1. Mg14ZnCoO16 in P4/mmm: r²SCAN+U occupation n_3d per Zn atom 9.9, occupied Zn 3d band center relative to the valence band maximum -4.79 eV, occupation n_3d per Co atom 7.2, occupied Co 3d band center relative to the valence band maximum -2.38 eV, occupation n_2p per O atom 5.5, occupied O 2p band center relative to the valence band maximum -2.73 eV
2. CsInSe2 in C2/c: r²SCAN+rVV10 bulk elastic modulus 24 GPa
3. ThAs2 in P4/nmm: r2SCAN cell volume per atom 24.2 Å^3/atom; vs measured: volume = 23.86 Å³/atom (diffraction)
4. SrCaIr2Fe2Ge4 in C222: r2SCAN lowest optical-branch frequency at the BZ center (negative for an imaginary mode) 43.89 cm⁻¹
5. TaAs2(10-1) on top of Mo2B(101): r²SCAN+rVV10 interface separation energy 2.94 J m-2, shortest nearest-neighbor distance across the interface 2.26 Å, interfacial contact potential 1.01 eV
6. Ga4Se4TeS in Pmm2: M06-2X calculated bandgap energy 5.19 eV
7. La4O in Pm-3m: r²SCAN+rVV10 L* value 87, CIELAB a* 1, CIE b* -1, colour coordinate C* (CIELAB) 1
8. B2 RbBr: r²SCAN+rVV10 E_above_hull 0.0 meV atom⁻¹, E_coh 3.14 eV atom⁻¹, ρ 4.06 g cm⁻³; vs measured: RbBr (Fm-3m): cohesive energy = 3.053 eV per atom; RbBr (cubic, Fm-3m): density = 3.35 g/cm³ (298 K)
9. NbFeGe in P4/nmm: r2SCAN formation energy from the elements -0.37 eV atom⁻¹
10. SrRh4As3 in P4/mmm: r2SCAN occupation n_4d per Rh atom 8.3, barycentre of the filled part of the Rh 4d band referenced to the Fermi energy -3.01 eV, occupation n_4s per As atom 1.6, barycentre of the filled part of the As 4s band referenced to the Fermi energy -12.23 eV, occupation n_4p per As atom 3.6, barycentre of the filled part of the As 4p band referenced to the Fermi energy -4.67 eV
11. Ti4Te5 in P-1: r²SCAN+rVV10 formation energy from the elements -0.85 eV atom⁻¹
12. Ag5Zn in Cm: r2SCAN bare conduction-electron plasma energy Ep 7.89 eV, lowest principal unscreened plasma frequency 7.69 eV, −Re(ε)/Im(ε) at a wavelength of 633 nm 3.2, solar absorptance αs (opaque) 12 %, VLT (10 nm film) 40 %, width of the energy range where the principal components of Re ε differ in sign 0.00 eV
13. Zr3AlN in Cmcm: r²SCAN+rVV10 cell volume per atom 17.4 Å^3/atom
14. ZrSn2Br8 in C2/m: r²SCAN+rVV10 shifted to the HSE06 gap refractive index in the long-wavelength limit 2.26, optical dielectric constant 5.13, index of refraction at 589 nm 2.44, long-wavelength Δn 0.195, birefringence at a wavelength of 589 nm 0.279, Abbe number 8.0
15. Rh deposited on CdZnTe2(110): r2SCAN interfacial energy per unit area (γ_int) 0.830 J m-2
16. Ca4N2HCl in R-3m: r²SCAN+SOC cell volume per atom 17.4 Å^3/atom
17. Ca2MgAg3 in P63/mmc: r2SCAN bulk elastic modulus 50 GPa
18. Sr2Zr7O16 in R-3: r2SCAN optical dielectric constant 4.47, lowest optical phonon frequency at Γ 107 cm⁻¹, wavenumber of the highest vibrational mode at the Brillouin zone center with TO–LO splitting 774 cm⁻¹, average frequency of the IR-active modes 264 cm⁻¹
19. Sr4PdCu3 in Pmm2: r2SCAN absorption cross section per particle volume (C_abs/V) for a small sphere immersed in water, 400 to 700 nm 33 μm²/μm³, absorption cross section per particle volume (C_abs/V) for a small sphere immersed in water, 700 to 1350 nm 8.3 μm²/μm³
20. TiPt3Al in C2/c: r2SCAN reflectance dip wavelength 430 nm, reflectivity at the dip wavelength 49 %
21. Mg2CdHgTe4 in Amm2, neutral Mg vacancy defect (Vac_Mg), simulation box of 32 atoms: PBEsol (remark: doubtful: the moment doesn't fit the electron count, so bands are partly filled on this k-mesh) calculated largest energy gap near the Fermi level 0.727 eV, calculated highest occupied to lowest unoccupied eigenvalue gap 0.000 eV
22. Cd0.733Mg0.267CN2 in R-3m, random alloy: r2SCAN alloy formation energy relative to the end members 5.8 meV atom⁻¹, regular solution parameter Ω 0.118 eV per shared site, ρ 4.26 g cm⁻³, departure of the cell volume from Vegard's law (positive if larger) 0.1 %
23. RbLiU2Se5 in I4/mcm: r²SCAN+rVV10 effective mass of electrons 3.80 m0
24. gamma′-GaSe in R-3m, holes: r²SCAN + SOC thermopower at 900 K for a doping level of 1e+18 cm⁻³ 574 μV/K, thermopower at 900 K for a doping level of 1e+19 cm⁻³ 377 μV/K, thermopower at 900 K for a doping level of 1e+20 cm⁻³ 190 μV/K, thermopower at 900 K for a doping level of 1e+21 cm⁻³ 59 μV/K
25. B2AsP in P-4m2: r2SCAN occupied P 3p band center relative to the valence band maximum -5.27 eV
26. Mn2PtAl in I-4m2: r2SCAN Mn spin moment magnitude (with SOC) 3.69 μ_B
27. Ge4Te3Se in R3m: r²SCAN+rVV10 formation energy from the elements -0.10 eV atom⁻¹
28. MnNiGa2 in P4/mmm: r2SCAN modulus of elasticity in shear 54.0 GPa, Young's modulus 141 GPa, Poisson coefficient 0.31, ρ 8.14 g cm⁻³, universal anisotropic index 2.1
29. Y4MnS7 in Cm: HSE06 optical dielectric constant 6.26, index of refraction (n) 2.50, birefringence Δn 0.077, optical reflectivity at photon energies below Eg 0.184, high-frequency polarizability α∞ 40.2 Å³ per formula unit
30. Y3Pd2Cd in P4/mmm: r2SCAN mean density of states in a window of roughly ±0.2 eV centred on EF 0.614 states/eV per atom
31. HfCu4Zn5 in P4/mmm: r2SCAN bare conduction-electron plasma energy Ep 6.97 eV, lowest principal unscreened plasma frequency 6.19 eV, lowest plasmon frequency 14.06 eV, −Re(ε)/Im(ε) at a wavelength of 633 nm 2.2, solar absorptance αs (opaque) 25 %, VLT (10 nm film) 48 %
32. Tl3YNp2Te6 in C2/m: r²SCAN+rVV10 formation energy from the elements -1.09 eV atom⁻¹